Crystal	Space group	Method	Entropy at 298.15 K [J/(mol K)]	observed
MgMoN2	P63/mmc	GGA-PBEsol	49.08	-
hcp Ir	-	LDA	36.57	Ir (Fm-3m): standard entropy 35.5 J/(mol K) (298.15 K, evaluated compilation)
hexagonal Ti2In	P6_3/mmc	r²SCAN	99.48	-
beta-cristobalite SiO2	I-42d	PET-OMAD-S (machine-learned potential)	43.41	SiO2 (α): standard entropy 41.8 J/(mol K) (298.15 K)
trigonal MgZn2O3	P-3m1	GGA-PBEsol	123.30	-
C11b FeAl2	-	r²SCAN	57.48	-
rhombohedral Ca2NF	R-3m	GGA-PBEsol	96.16	-
rhombohedral IrRh	R-3m	r²SCAN	67.88	-
Cu3Al	P63/mmc	r²SCAN	119.60	-
hexagonal RbCl	P6_3/mmc	GGA-PBEsol	95.06	RbCl (B1, Fm-3m): standard entropy 95.9 J/(mol K) (298.15 K)
trigonal CaMg2P2	P-3m1	GGA-PBEsol	126.60	-
rhombohedral RbLuSe2	R-3m	GGA-PBEsol	170.80	-
rhombohedral Ba2NCl	R-3m	GGA-PBEsol	162.48	-
rhombohedral CdAlBiSe	R3m	PET-OMAD-S (machine-learned potential)	165.64	-
hexagonal Ag3Al	P-6m2	r²SCAN	155.52	-
rhombohedral SrCdO2	R-3m	r²SCAN	108.72	-
WC-type OsB	-	r²SCAN	36.10	-
ZrOSe	P4/nmm	GGA-PBEsol	71.52	-
beta-SrCN2	-	PET-OMAD-S (machine-learned potential)	87.28	-
hexagonal BaSe	P6_3/mmc	GGA-PBEsol	90.90	BaSe (B1, Fm-3m): standard entropy 90.8 J/(mol K) (298.15 K)
tetragonal KMgSb	P4/nmm	GGA-PBEsol	118.05	-
RuAl2	I4/mmm	r²SCAN	64.08	-
tetragonal MoRh	P4/mmm	r²SCAN	63.46	-
tetragonal RbLiS	P4/nmm	PET-OMAD-S (machine-learned potential)	98.49	-